1T-tin disulfide, ε<sub>biax</sub> = -3% in the (0001) plane, all other strains zero | hybrid DFT (HSE06) | computed smallest direct gap 2.718 eV; vs measured: unstrained SnS2 (CdI2 type, P-3m1): smallest direct gap 2.88 eV (single crystal, forbidden direct transitions, optical absorption)
Bi<sub>2</sub>Mg<sub>2</sub>Ca in P-3m1 | GW (G0W0 from PBE) | computed smallest direct gap 1.112 eV
rock salt potassium fluoride | PBEsol+D3(BJ) | computed smallest direct gap 6.363 eV; vs measured: band gap 10.8 eV
sinoite (disilicon dinitride oxide), [100] axis strained uniaxially by +2.4% | DFT-PBEsol | computed smallest direct gap 4.979 eV
ZrTiO4 in Cmmm | DFT-PBEsol | computed smallest direct gap 2.192 eV; vs measured: ZrTiO4 (alloy, Pbcn): band gap 3.65 eV (diffuse reflectance at room temperature)
Ga<sub>3</sub>InP<sub>4</sub> in Cm, biaxially strained by +1.2% in the (100) plane | DFT (LDA) | computed smallest direct gap 0.952 eV
zinc oxide, [0001] axis strained uniaxially by +1% | HSE06@PBE | computed smallest direct gap 2.547 eV; vs measured: unstrained ZnO (P63mc): band gap 3.37 eV (300 K)
TiO2, (001) film, about 9 Å thick | hybrid DFT (HSE06) | computed smallest direct gap 4.335 eV
YKS<sub>2</sub> in R-3m | HSE06@PBE | computed smallest direct gap 4.125 eV
cubic boron arsenide, [001] axis strained uniaxially by +0.8% | HSE06@PBE | computed smallest direct gap 4.045 eV; vs measured: unstrained BAs (F-43m): smallest direct gap 4.12 eV (298 K, ellipsometry)
Mg<sub>2</sub>CaAs<sub>2</sub> in P-3m1, at a pressure of 4 GPa | HSE06@PBE | computed smallest direct gap 2.739 eV
AlScN<sub>2</sub> in P4/mmm | GW (G0W0 from PBE) | computed smallest direct gap 1.740 eV